Simulation summary

Crystal & Space group & Case & measured & Theory & Remark & Result \\
\hline
YMg2Zn9 & R-3m & - & - & r2SCAN & - & energy above the convex hull 11 meV/atom; energy of cohesion 1.98 eV/atom; density of states at the Fermi energy 0.34 per eV per atom; unenhanced Sommerfeld coefficient γ 9.7 mJ/(mol K²); crystal density 6.17 g/cm³ \\
Zr4Nb4SiGe3 & I4mm & - & - & PBEsol+DMFT & - & γ_el 14.77 mJ/(mol K²) \\
TaMoRuPt & Pmmm & - & - & PET-OMAD-S (machine-learned potential) & - & lowest optical phonon frequency at Γ (imaginary shown as negative) 120.8 cm^-1; orientation-averaged linear thermal expansion coefficient α_L(300 K) 7.353 ppm/K; Grüneisen coefficient at a temperature of 300 K 2.411; molar heat capacity at constant pressure and 300 K 96.60 J/(mol K); absolute entropy at 298.15 K 137.80 J/(mol K) \\
Ni2H(10-10) slab & P-3m1 & 10.9 Å film & - & PBEsol+DMFT & - & γ_el 28.110 mJ/(mol K²) \\
Fe2CoGa4 & I4/mmm & - & - & PBEsol+DMFT & - & γ_el 8.792 mJ/(mol K²) \\
Ti5P2Te4 & R-3m & - & - & r²SCAN+rVV10 & - & energy above the convex hull 29 meV/atom; energy of cohesion 4.81 eV/atom; density of states at the Fermi energy 0.34 per eV per atom; unenhanced Sommerfeld coefficient γ 8.9 mJ/(mol K²); crystal density 5.99 g/cm³; DFT+SOC formation energy -1.017 eV/atom \\
hexagonal VB2 & - & - & Sommerfeld coefficient = 4.83 mJ/(mol K²) & PBEsol+DMFT & - & γ_el 3.504 mJ/(mol K²) \\
NpH2 & Fm-3m & - & density = 10.41 g/cm³ (fluorite), formation enthalpy = -0.4047 eV/atom & r2SCAN & - & energy of cohesion 3.57 eV/atom; density of states at the Fermi energy 0.28 per eV per atom; unenhanced Sommerfeld coefficient γ 1.95 mJ/(mol K²); crystal density 10.43 g/cm³; DFT+SOC formation energy -0.519 eV/atom \\
ScIrGe & P-62m & - & - & r2SCAN & - & energy above the convex hull 6 meV/atom; energy of cohesion 6.04 eV/atom; density of states at the Fermi energy 0.28 per eV per atom; unenhanced Sommerfeld coefficient γ 1.98 mJ/(mol K²); crystal density 10.46 g/cm³; DFT+SOC formation energy -1.018 eV/atom \\
Sr2Ag2Ge & C2/m & - & - & r2SCAN & - & energy above the convex hull 79 meV/atom; energy of cohesion 3.02 eV/atom; density of states at the Fermi energy 0.53 per eV per atom; unenhanced Sommerfeld coefficient γ 6.20 mJ/(mol K²); crystal density 5.37 g/cm³ \\
SrLaNiO4 & Cmcm & - & - & PBEsol+DMFT & - & γ_el 7.504 mJ/(mol K²) \\
MoSeTe & P3m1 & - & - & PBEsol+DMFT & - & γ_el 2.637 mJ/(mol K²) \\
BaBe2(BO3)2 & Fddd & - & - & r2SCAN & - & C_V,m at 50 K 26 J/(mol K); C_V,m at 100 K 62 J/(mol K); C_V,m at 200 K 116 J/(mol K); C_V,m at 298 K 157 J/(mol K); C_V,m at 600 K 224 J/(mol K); C_V,m at 1000 K 253 J/(mol K) \\
ZrAu5 & P-62m & - & - & r2SCAN & - & energy above the convex hull 54 meV/atom; energy of cohesion 4.13 eV/atom; density of states at the Fermi energy 0.64 per eV per atom; unenhanced Sommerfeld coefficient γ 9.12 mJ/(mol K²); crystal density 16.48 g/cm³; DFT+SOC formation energy -0.350 eV/atom \\
Nb4SbSe8 & F-43m & - & - & PBEsol+DMFT & - & γ_el 43.16 mJ/(mol K²) \\
Hf0.39Al0.21La0.2Ti0.2Ox glass & - & - & - & r²SCAN+rVV10 & a learned potential made the glass & vibrational entropy at 300 K 2.32 k_B per atom; zero-point vibrational energy 70.6 meV/atom \\
Sc2Ni4Zn5 & Fmmm & - & - & r2SCAN & - & energy above the convex hull 105 meV/atom; energy of cohesion 3.38 eV/atom; density of states at the Fermi energy 0.59 per eV per atom; unenhanced Sommerfeld coefficient γ 15.4 mJ/(mol K²); crystal density 6.71 g/cm³ \\
Sr3Au4Sn7 & C2/m & - & - & r2SCAN & - & energy above the convex hull 27 meV/atom; energy of cohesion 3.52 eV/atom; density of states at the Fermi energy 0.36 per eV per atom; unenhanced Sommerfeld coefficient γ 11.8 mJ/(mol K²); crystal density 8.68 g/cm³; DFT+SOC formation energy -0.538 eV/atom \\
D019 MoCo3 & - & - & - & PBEsol+DMFT & - & γ_el 16.508 mJ/(mol K²) \\
Ca3Ag7Ge4 & C2/m & - & - & r2SCAN & - & energy above the convex hull 62 meV/atom; energy of cohesion 3.28 eV/atom; density of states at the Fermi energy 0.33 per eV per atom; unenhanced Sommerfeld coefficient γ 10.9 mJ/(mol K²); crystal density 6.82 g/cm³ \\
VRhIr2 & Ama2 & - & - & r2SCAN & - & energy above the convex hull 0.0 meV/atom; energy of cohesion 6.61 eV/atom; density of states at the Fermi energy 0.41 per eV per atom; unenhanced Sommerfeld coefficient γ 3.88 mJ/(mol K²); crystal density 16.37 g/cm³; DFT+SOC formation energy -0.520 eV/atom \\
Mn3AlC2 & P63/mmc & - & - & r2SCAN & - & energy above the convex hull 50 meV/atom; energy of cohesion 4.86 eV/atom; density of states at the Fermi energy 0.18 per eV per atom; unenhanced Sommerfeld coefficient γ 2.52 mJ/(mol K²); crystal density 5.69 g/cm³ \\
Cu3MnSe4 & P-43m & - & - & r2SCAN & - & energy above the convex hull 32 meV/atom; energy of cohesion 3.49 eV/atom; density of states at the Fermi energy 0.50 per eV per atom; unenhanced Sommerfeld coefficient γ 9.44 mJ/(mol K²); crystal density 5.36 g/cm³ \\
HfCo2Ir & P4/mmm & - & - & r2SCAN & - & energy above the convex hull 138 meV/atom; energy of cohesion 6.12 eV/atom; density of states at the Fermi energy 0.66 per eV per atom; unenhanced Sommerfeld coefficient γ 6.20 mJ/(mol K²); crystal density 14.46 g/cm³; DFT+SOC formation energy -0.385 eV/atom \\
MoS2 & R-3m & - & - & PBEsol+DMFT & - & γ_el 3.195 mJ/(mol K²) \\
V2CP2 & C2/m & - & - & PBEsol+DMFT & - & γ_el 5.615 mJ/(mol K²) \\
amorphous Si54Al46 oxynitride with 41% N & - & - & - & r²SCAN+rVV10 & a learned potential made the glass & vibrational entropy at 300 K 1.46 k_B per atom; zero-point vibrational energy 101 meV/atom \\
TaRhPtPd & I-4m2 & - & - & PBEsol+DMFT & - & γ_el 5.716 mJ/(mol K²) \\
In0.65W0.18Ge0.11Si0.06Ox glass & - & - & - & r²SCAN+rVV10 & a learned potential made the glass & vibrational entropy at 300 K 2.59 k_B per atom; zero-point vibrational energy 69.0 meV/atom \\
Ti5Ge3O & P63/mcm & - & - & r2SCAN & - & energy above the convex hull 0.0 meV/atom; energy of cohesion 5.47 eV/atom; density of states at the Fermi energy 0.53 per eV per atom; unenhanced Sommerfeld coefficient γ 11.16 mJ/(mol K²); crystal density 6.19 g/cm³ \\
RhIrPt2 & R3m & - & - & r2SCAN & - & energy above the convex hull 27 meV/atom; energy of cohesion 5.98 eV/atom; density of states at the Fermi energy 1.44 per eV per atom; unenhanced Sommerfeld coefficient γ 13.56 mJ/(mol K²); crystal density 19.43 g/cm³; DFT+SOC formation energy 0.001 eV/atom \\
LaGa3 & C2/m & - & - & r2SCAN & - & energy above the convex hull 0.0 meV/atom; energy of cohesion 3.79 eV/atom; density of states at the Fermi energy 0.19 per eV per atom; unenhanced Sommerfeld coefficient γ 1.80 mJ/(mol K²); crystal density 6.71 g/cm³ \\